Computed values

When 6R-PbI2 (R-3m) is calculated with rev-vdW-DF2 (remark: without LO-TO splitting), the top zone-centre optical mode is 111 cm⁻¹. In the lab, PbI2 (P-3m1) shows a highest zone-centre phonon of 93.97 cm⁻¹ (film, Raman spectroscopy).
We ran r2SCAN on tin-119 Mössbauer spectra of Ho6Ni2Sn (Immm) and found that its average isomer shift relative to CaSnO3 or SnO2 is 1.79 mm/s.
We ran r2SCAN on MnTc3O8 (P2) and found that its maximum local magnetic moment is 2.49 μB and its volume magnetization μ0M is 0.00 T.
We ran r2SCAN on Y6C2Se2S (C2/m) and found that its real part of the relative permittivity at 633 nm is 5.7 and its ε2 at 633 nm is 5.9.
We ran r2SCAN on Ca2Ni6As5 (I4/mmm) and found that its reflectivity for light of wavelength 450 nm is 42 %, its reflectivity for light of wavelength 550 nm is 47 %, its reflectivity for light of wavelength 633 nm is 48 % and its reflectivity for light of wavelength 650 nm is 49 %.
When Ag7Zn5In (Imm2) is calculated with r2SCAN, the Ag 4d partial density of states at the Fermi level per eV per Ag atom is 0.038, the Zn 3d partial density of states at the Fermi level per eV per Zn atom is 0.005, the In 5s partial density of states at the Fermi level per eV per In atom is 0.087 and the In 5p partial density of states at the Fermi level per eV per In atom is 0.58.
We ran r2SCAN on rock-salt ThN (Fm-3m) and found that its room-temperature resistivity is 21 μΩ-cm. In experiments on it, the resistivity is 20 μΩ cm (fcc).
We ran r2SCAN on TaNb2VN4 (Pmm2) (+3% biaxial strain in the (001) plane, other dimensions held) and found that its energy relative to the unstrained structure is 45.99 meV per atom and its average in-plane stress (σxx + σyy)/2 (tensile > 0) is 22.56 GPa.
When GaAl2N3 (I-4m2) is calculated with HSE06, the magnetization M is 0.0 Bohr magnetons per atom.
We ran r2SCAN with HSE06 band edges on Tm on the Sr site (Tm_Sr) in ordered Ba0.5Sr0.5CuSeF (P4mm) (in the growth that favours it most) and found that its formation energy (EF = Eg/2) is 1.98 eV.
We ran r2SCAN+rVV10 with HSE06 band edges on a Se-on-Cd antisite defect (Se_Cd) in ordered CdSe0.5S0.5 (P3m1) (site 1b at 1/3 2/3 0.48) (remark: further charges may be stable) and found that its PL FWHM (300 K, electron capture, initial charge +1) is 0.40 eV.
When Mn3Al3SiGe2 (Amm2) is calculated with MACE-MPA-0 (machine-learned potential), the E_f is -0.2 eV/atom.
When skutterudite CeRu4As12 is calculated with r2SCAN, the shear modulus is 89.1 GPa, the E is 220 GPa, the Poisson's ratio is 0.23, the ρ is 7.73 g/cm3, the K is 137 GPa and the universal elastic anisotropy (AU) is 0.04.
We ran LDA on MgCd2HgTe4 (P3m1) (P3m1 order with 40% unlike pairs) and found that its computed VBM–CBM gap is 0.6 eV.
When PdGe2 (Fm-3m) is calculated with r2SCAN (remark: metallic, and in good metals electrons carry most of the heat), the B/G ratio is 12.5, the longitudinal sound velocity is 4.00 km/s, the transverse speed of sound is 1.07 km/s, the average sound velocity is 1.23 km/s, the ΘD is 139 K and the κL,min is 0.50 W m⁻¹ K⁻¹.
When SiO0.24N1.173 glass is calculated with r2SCAN+rVV10 (remark: a learned potential made the glass), the phonon heat capacity Cv(500 K) in the harmonic approximation is 0.955 J/g·K and the phonon heat capacity Cv(600 K) in the harmonic approximation is 1.03 J/g·K.